r2SCAN+rVV10 predicts that glassy Si–B–C–N (48 at.% Si, 17 at.% B, 24 at.% C and 11 at.% N, 2.721 g/cc) (remark: a learned potential made the glass) has a pressure (p) of -0.9 GPa.

r²SCAN predicts that Ca2Cu3Zn [Fmmm, orthorhombic] has a maximum ρλ over the transport axes of 15.6 ×10⁻¹⁶ Ω m².

HISS predicts that Pd3Au4Cu [C2/m] (remark: doubtful: the average over energy may be far from the value at the Fermi level itself, and can even change the other way) has an electronic DOS in a window of about ±0.4 eV centered on the Fermi energy of 0.221 states/eV per atom.

r²SCAN predicts that MgMoO4 [Cmcm, orthorhombic] has an optical permittivity ε_opt of 3.23, an ε_ionic of 3.65, a refractive index of 1.80, a birefringence Δn of 0.039, a reflectance in the transparent region below the gap of 0.081 and an αel of 8.00 Å³ per formula unit. In the lab, MgMoO4 (C2/m) shows a refractive index of 1.83 (powder, at 589 nm, middle principal value, grain immersion in white light).